DFT results

PBEsol, quasi-harmonic to first order, at constant pressure, with the electrons' part, if any run on SrPd5P3 (space group Cmcm) finished: heat capacity at constant pressure at 300 K by PBEsol = 216.9 J/(mol K)
a learned potential, harmonic, at constant volume, on a structure that the potential relaxed and DFT didn't run on Pd2Li4HF (space group P-6m2) finished: harmonic heat capacity at 298 K by a learned potential = 155.2 J/(mol K)
self-consistent phonons (a learned potential corrected by PBEsol, on DFT's structure as the potential relaxed it when warm) run on SrO (space group P63/mmc), temperature: 300 finished: vibrational entropy at 300 K by SCPH in a potential corrected to PBEsol = 54.6 J/(mol K), temperature from which it is stable by SCPH in a potential corrected to PBEsol = 0.0 K [observed: SrO (Fm-3m): standard entropy = 54.4 J/(mol K) (298.15 K, evaluated compilation)]
PBEsol, quasi-harmonic to first order, at constant pressure, with the electrons' part, if any run on BiCdSrH (space group P-3m1) finished: heat capacity at constant pressure at 300 K by PBEsol = 86.8 J/(mol K)
PBE run on rock-salt RbH (space group Fm-3m) (remark: doubtful) finished: mean linear thermal expansion coefficient at 300 K = 42.75 10⁻⁶/K, mean Grüneisen parameter at 300 K = 1.222, heat capacity at constant pressure at 300 K = 41.78 J/(mol K), entropy at 298.15 K = 64.68 J/(mol K)
PET-OMat, quasi-harmonic to first order, at constant pressure, on a structure that the potential relaxed and DFT didn't run on ErAlMoO6 (space group P312) finished: heat capacity at constant pressure at 300 K by a learned potential = 168.3 J/(mol K)
PET-OMAD-S (machine-learned potential) run on Ca2Bi (space group I4/mmm) finished: entropy at 298.15 K = 126.93 J/(mol K)
PBEsol, harmonic run on T′-CuSm2O4 (space group I4/mmm) finished: vibrational entropy at 298 K by PBEsol = 165.9 J/(mol K), lowest phonon among the waves that double the cell (negative if imaginary) by PBEsol = 31 cm⁻¹, highest phonon at Γ without the LO shift by PBEsol = 532 cm⁻¹, mean phonon frequency by PBEsol = 288 cm⁻¹, zero-point energy by PBEsol = 53.5 meV per atom, ratio of the lowest phonon gap's upper edge to its lower (1 if there is no gap) by PBEsol = 1 [observed: highest zone-centre phonon = 534 cm⁻¹ (single crystal, 300 K, infrared reflectance)]